Computed values

When Fe4Zn3Bi6O24 in P-1 is calculated with r²SCAN+U shifted to the HSE06 gap, the long-wavelength refractive index is 2.51, the clamped-ion dielectric permittivity ε(∞) is 6.29, the optical constant n at 589 nm is 2.96, the Δn(λ → ∞) is 0.148, the refractive-index anisotropy at 589 nm is 0.222 and the direct absorption edge (α = 1 μm⁻¹) is 1.29 eV.
We ran r²SCAN on Lu2Si2O7 in P43212 and found that its max. longitudinal piezo coefficient e is 0.00 C/m2, its effective d33 along the optimum direction is 0.0 pC/N, its max. shear d coefficient is 1.4 pC/N, its magnitude of the hydrostatic piezoelectric strain constant is 0.0 pC/N, its maximum longitudinal g coefficient is 0.0 mV m/N and its square of the maximum thickness-mode electromechanical coupling factor is 0.0 %.
When IrRh2Mn in P4/mmm is calculated with r²SCAN, the density of states at the Fermi energy including spin-orbit interaction is 0.92 per eV per atom and the cohesive energy with SOC is 5.26 eV per atom.
When Al4CuAs2 in R-3m is calculated with r²SCAN, the formation energy is -0.30 eV per atom.
We ran r²SCAN+rVV10 on Sb2AsSe2 in C2/m and found that its lattice vibrational free energy at 50 K is 22 meV/atom, its lattice vibrational free energy at 100 K is 15 meV/atom, its lattice vibrational free energy at 200 K is -12 meV/atom, its lattice vibrational free energy at 298 K is -50 meV/atom, its lattice vibrational free energy at 600 K is -211 meV/atom and its lattice vibrational free energy at 1000 K is -485 meV/atom.
When Bi3B7O12 in P-1 is calculated with r²SCAN shifted to the HSE06 gap + spin-orbit coupling, the long-wavelength refractive index is 2.69, the clamped-ion dielectric permittivity ε(∞) is 7.22, the optical constant n at 589 nm is 2.10, the Δn(λ → ∞) is 1.320, the refractive-index anisotropy at 589 nm is 1.211 and the direct absorption edge (α = 1 μm⁻¹) is 0.74 eV.
When ordered BaTe0.25S0.75 in Cmmm is calculated with r²SCAN+rVV10, the bulk elastic modulus is 42 GPa.
We ran r²SCAN on RuCa6O8 (2 1 0) in Fm-3m (terminated by O over Ca2RuO2, from the bulk band edges) and found that its conduction band minimum below the vacuum level is 2.59 eV.
We ran MPB, on r²SCAN with the gap of HSE06 on ordered PbHf0.75Ti0.25O3 in Pm and found that its minimum center-to-center spacing of two waveguides at a wavelength of 633 nm is 792 nm.
When C18H16Cl2N4Pd in P-1 (under an applied pressure of 2 GPa) is calculated with HSE06+D3, the lattice parameter a is 6.813 Å, the unit-cell edge length b is 7.507 Å, the c-axis lattice parameter is 9.093 Å, the mass per unit volume is 1.995 g/cc, the average nearest-neighbor distance ⟨dNN⟩ is 1.200 Å and the shortest Cl–X distance (X in the first shell) is 2.286 Å. In experiments on C18H16Cl2N4Pd (P-1), a = 7.166, b = 7.916, c = 9.529 Å (293 K, X-ray diffraction, on the paper's own axes).
When CdZrN2 in I41/amd (on the lattice of MgZrN2) is calculated with HSE, the conduction-band effective mass is 0.49 mₑ.
When conduction electrons in WO5Te in Cc is calculated with HSE06 + spin-orbit coupling, the maximum S²σ/τ at room temperature is 22 ×10¹⁰ W/(m K² s), the maximum S²σ/τ at 600 K is 38 ×10¹⁰ W/(m K² s) and the maximum S²σ/τ at 900 K is 44 ×10¹⁰ W/(m K² s).
When SnAu2BaS4 in C222_1 is calculated with r²SCAN, the refractive index for polarisation parallel to the a-axis is 2.816, the refractive index for light polarized along the b axis is 2.412 and the n (E ∥ c) is 2.613.
When Cu3Ho2RbS5 in Cmcm is calculated with r²SCAN (remark: 4f levels left out), the pressure derivative of the band gap is -34.7 meV/GPa, the theoretical slope of Eg versus the natural logarithm of volume is 2.09 eV, the theoretical direct-gap volume deformation potential aV is 0.04 eV and the bulk modulus under hydrostatic loading is 60.3 GPa.
We ran r²SCAN + spin-orbit coupling on Fe2Rh5Pd in I4/mmm and found that its net spin magnetization is 0.93 T.
We ran HSE on Li4CuWO6 in C2 and found that its largest magnitude of the magnetisation integrated over one Cu-centred atomic sphere is 0.74 Bohr magnetons.
We ran r²SCAN+rVV10 on CsBaTaS4 in P21/m and found that its electron mass parallel to the b-axis is 0.85 mₑ, its me*[001] is 2.5 mₑ and its electron effective mass perpendicular to the bc plane is 4.8 mₑ.
We ran AFQMC on cohesion (with the RPA's size correction) on SrBa2SeO6 in Fm-3m and found that its AFQMC cohesive energy is 4.84 eV per atom and its relative correlation contribution to the cohesive energy is 47 %.
When Al2AgCu5 in Pbam is calculated with r²SCAN, the plasma frequency is 8.28 eV, the √⟨v_F²⟩ is 10.9 ×10⁵ m/s, the ρ·λ is 8.00 ×10⁻¹⁶ Ω m², the minimum plasma energy ħω_p is 8.12 eV, the highest plasma frequency ωp in any direction is 8.37 eV and the resistivity × MFP along the best axis is 7.78 ×10⁻¹⁶ Ω m².
When MnCuSrGe2 in F222 (ordered I-4m2 structure) is calculated with PBEsol+DMFT, the largest long-lived d-shell local moment in the paramagnetic state is 3.125 Bohr magnetons and the maximum instantaneous local moment of a d shell is 3.358 Bohr magnetons.
When ThPd2La4Te8 in P2_1 is calculated with HSE, the theoretical bandgap is 1.47 eV.
We ran GGA-PBEsol on VTa2MoC3 in R3m and found that its formation energy is -0.48 eV per atom.
We ran r²SCAN on non-crystalline TaSi (atomic ratio Ta:Si = 60:40) (remark: a learned potential made the glass) and found that its dens. is 12.2 g/cc.
We ran r²SCAN on Ga2Pd3Ca in P6/mmm and found that its single-crystal elastic constant C11 is 181 GPa, its single-crystal elastic constant C12 is 66.1 GPa, its single-crystal elastic constant C13 is 85.2 GPa, its single-crystal elastic constant C33 is 237 GPa and its single-crystal elastic constant C44 is 55.4 GPa.